Within HSE06 hybrid DFT, V3WS6 [P6322] is found to have a computed band gap of 0.79 eV. Within HSE06 hybrid DFT, tetragonal NaZn2AlTe4 [I-42m] is found to have a computed band gap of 2.19 eV. Within HSE06 hybrid DFT, tetragonal Hf2Ge [I4/mcm] (+1.5% uniaxial deformation along [100]) is found to have a computed band gap of 0.00 eV. In the lab, unstrained Hf2Ge (I4/mcm) shows a band gap of 0 eV (metallic, no gap). Within evGW0@r²SCAN, rhombohedral Rb2CdSnBr6 [R3] is found to have a computed band gap of 3.06 eV. Within r2SCAN meta-GGA, CrMo2S4 [C2/c] is found to have a computed band gap of 0.00 eV. PmZnSbO [P4/nmm] was studied in HSE06 hybrid DFT (remark: 4f levels left out), where its computed band gap equals 0.88 eV. Within HSE06 hybrid DFT, a statistically disordered mixed crystal of Cu3V1.5As0.5O8 [P-1] is found to have a computed band gap of 3.35 eV. rock-salt MgSe [Fm-3m] was studied in HSE06 with spin-orbit coupling, where its computed band gap equals 2.52 eV. Experiment gives MgSe (zinc blende, F-43m) a band gap of 4.05 eV (300 K). FeTiTe2 [Pmna] was studied in r²SCAN+rVV10, where its computed band gap equals 0.00 eV. tetragonal NaCuHgSiS4 [I-4] was studied in HSE12s, where its computed band gap equals 2.03 eV. Within r2SCAN meta-GGA, trigonal W5S6 [P-31c] is found to have a computed band gap of 0.00 eV. tetragonal CuHg2GaTe4 [I-4] was studied in HSE06 hybrid DFT, where its computed band gap equals 0.56 eV. monoclinic AlPSe [P2_1/m] was studied in HSE06 hybrid DFT, where its computed band gap equals 1.59 eV. A statistically disordered mixed crystal of BaxCa1−xWO4 (x = 0.9) [I4_1/a] was studied in HSE06 hybrid DFT, where its computed band gap equals 6.24 eV. Within HSE06 hybrid DFT, trigonal CsNaPaBr6 [P-31c] is found to have a computed band gap of 3.39 eV. Within HSE06 hybrid DFT, cubic AgAlSn [F-43m] is found to have a computed band gap of 0.00 eV.